First-principles data

monoclinic Cr5Cu (No. 10) by PBEsol+DMFT => Sommerfeld coefficient 16.440 mJ/(mol K²)
tetragonal Zr2TiCu3 (No. 123) by PBEsol+DMFT => Sommerfeld coefficient 23.274 mJ/(mol K²)
tetragonal CoNi2Ga (No. 123), under uniaxial strain of -3% in the [001] direction by PBEsol+DMFT => Sommerfeld coefficient 67.84 mJ/(mol K²)
MoNbSeTe3 (P3m1) by PBEsol+DMFT => Sommerfeld coefficient 11.382 mJ/(mol K²)
orthorhombic Co5Ni3 (No. 65), +2.25% strain along the [100] axis, no transverse cell relaxation by PBEsol+DMFT => Sommerfeld coefficient 180.32 mJ/(mol K²)
tetragonal W2Ta5Mo (No. 123) by PBEsol+DMFT => Sommerfeld coefficient 18.320 mJ/(mol K²)
tetragonal Cr2B (No. 140) by PBEsol+DMFT => Sommerfeld coefficient 8.190 mJ/(mol K²) [expt.: Cr2B (Fddd): Sommerfeld coefficient = 11.1 mJ/(mol K²) (from 2 to 10 K, from the heat capacity, on a polycrystal)]
Y2FeAu (P4/mmm), -1.5% biaxial strain in the (001) plane by PBEsol+DMFT => Sommerfeld coefficient 12.152 mJ/(mol K²)
HfVSeTe3 (Pm), on the lattice of HfNbSeTe3 by PBEsol+DMFT => Sommerfeld coefficient 38.970 mJ/(mol K²)
Cr2Mn, (0001) slab, ~12 Å slab cut parallel to {111} of the cubic parent structure, with W occupying the outermost Cr sites by PBEsol+DMFT => Sommerfeld coefficient 17.841 mJ/(mol K²)
tetragonal Ti2CO (No. 123) by PBEsol+DMFT => Sommerfeld coefficient 5.348 mJ/(mol K²)
HfZrCo2Au2Zn2 (P-4m2) by PBEsol+DMFT => Sommerfeld coefficient 48.656 mJ/(mol K²)
hcp Ni by PBEsol+DMFT => Sommerfeld coefficient 28.36 mJ/(mol K²) [expt.: Ni (Fm-3m): Sommerfeld coefficient = 7.02 mJ/(mol K²) (low-temperature specific heat)]
FeCoB2 (P21/m), P21/m order with 40% unlike pairs by PBEsol+DMFT => Sommerfeld coefficient 16.312 mJ/(mol K²)
Fe2AlB2 (Cmmm), +2.4% uniaxial strain along [100] by PBEsol+DMFT => Sommerfeld coefficient 31.510 mJ/(mol K²)
tetragonal NiZnAs (No. 129) by PBEsol+DMFT => Sommerfeld coefficient 3.438 mJ/(mol K²)